Computed values

Calculations on nickel monoaluminide(112̄0) (R3̄m) (4.1 Å thick) with GGA-PBE yield a work function of 4.34 eV. As measured, NiAl (CsCl structure (B2), Pm-3m) has a work function of 4.81 eV ((110) face, photoemission low-energy cutoff).
With PBE+D4, we obtain for Ag₄SrAsSb (R3m) a volume per atom of 21.8 Å3/atom.